CdN6 in C2 by PBEsol+D3(BJ) (remark: doubtful: it includes the strain energy of another functional's geometry) => formation energy from the elements 0.4 eV per atom; vs experiment: CdN6 (Pbca): formation enthalpy = 108 kcal/mol (298 K)
ZnGaAl in F-43m by r2SCAN => formation energy from the elements 0.0 eV per atom
Mn2Co3Si in P-3m1 by r2SCAN => formation energy from the elements -0.4 eV per atom
PrP5 in P21/m by r2SCAN => formation energy from the elements -0.7 eV per atom
Y2BiO2 in I4/mmm by LAK => formation energy from the elements -2.9 eV per atom
Hf2Zr3Al in Pmc21 by r2SCAN => formation energy from the elements -0.1 eV per atom
Sc2Co4BCSi2 in Amm2 by PET-OMat-S (machine-learned potential) => formation energy from the elements -0.6 eV per atom
NaHS in P21/m by RPA@r2SCAN => formation energy from the elements -0.9 eV per atom; vs experiment: NaHS (II, R-3m): formation enthalpy = -56.5 kcal/mol
Mg10P4N13F in Cm by r2SCAN+rVV10 => formation energy from the elements -1.2 eV per atom
Ti6Fe5Al in Immm by PBEsol => formation energy from the elements -0.4 eV per atom
Hg2Zn3S2Te3 in R3m by PET-OMAD-S (machine-learned potential) => formation energy from the elements -0.3 eV per atom
Ca2CuSe3 in P3m1 by r2SCAN => formation energy from the elements -1.6 eV per atom
Ca3YAl8 in R3m by r2SCAN => formation energy from the elements -0.4 eV per atom
CaVO3 in P4mm by HSE06 => formation energy from the elements -2.9 eV per atom
MgVPt6 in P4/mmm by r2SCAN => formation energy from the elements -0.6 eV per atom
B2 YMg by r2SCAN0 => formation energy from the elements -0.1 eV per atom; vs experiment: formation enthalpy = -25.3 kJ/mol (by calorimetry)
plutonium monoantimonide (PuSb) in Fm-3m by MACE-MPA-0 (machine-learned potential) => formation energy from the elements -0.7 eV per atom; vs experiment: formation enthalpy = -150 kJ/mol (298 K)
Cu2Ti2O5 in C2/c by r2SCAN => formation energy from the elements -2.3 eV per atom
Y2Pd3ZnSi4 in P-4m2 by HSE06 => formation energy from the elements -0.9 eV per atom
Cs2Pb2NpS6 in C2/m by r2SCAN+rVV10 => formation energy from the elements -1.2 eV per atom
Cs3Y3PuO8 in R-3m by r2SCAN+U => formation energy from the elements -3.1 eV per atom
SnWSe2Te2 in P3m1 by SCAN (remark: doubtful: it includes the strain energy of another functional's geometry) => formation energy from the elements -0.1 eV per atom
KAgZrF6 in P312 by r2SCAN => formation energy from the elements -3.2 eV per atom
Ce3Pb2Sn5 in Cmmm by r2SCAN => formation energy from the elements -0.6 eV per atom